Calculated properties

Task: estimate the r²SCAN result for B6P5As (Cm).
Answer: calculated direct gap Eg,dir 1.536 eV

Task: estimate the HSE06 result for Ag2Te3 (Fdd2) ([001], [100] shear strain component = +3.6%).
Answer: calculated direct gap Eg,dir 0.929 eV

Task: estimate the HISS result for TlHfS2Cl (P21/m) (-1.5% axial strain in the [010] direction).
Answer: calculated direct gap Eg,dir 2.549 eV

Q: What does DD-PBE0 give for InGa3Te3S (P3m1) (at 1 GPa)?
A: The calculated direct gap Eg,dir is 1.137 eV.

Q: What does HSE06+D3 give for Cl (P21/c) (at a pressure of 1.5 GPa)?
A: The calculated direct gap Eg,dir is 4.217 eV.

Q: What does BLYP give for corundum-type In2O3 (-1.5% axial strain in the [1-100] direction)?
A: The calculated direct gap Eg,dir is 1.270 eV.
In experiments on unstrained In2O3 (bixbyite, Ia-3), the band gap is 2.9 eV (direct).

Task: estimate the HSE06 result for ordered ZnS0.8Te0.2 (R3m) (at a pressure of 4.5 GPa).
Answer: calculated direct gap Eg,dir 1.269 eV

Q: What does TM give for SiO2 (P6322) (-3% uniaxial strain along [1-100]) (remark: doubtful: the cells may differ in a second way, such as a distortion that only some of them made, so their differences needn't come from the stated change)?
A: The calculated direct gap Eg,dir is 5.573 eV.
Experimentally, unstrained SiO2 (P42/mnm) has an optical gap of 8.75 eV (single crystal, 290 K, optical absorption threshold).